Simulation summary

[HSE06] delafossite AgO2Sc (space group R-3m, #166): computed band gap = 3.54 eV; vs expt.: optical gap 3.8 eV (powder, diffuse reflectance)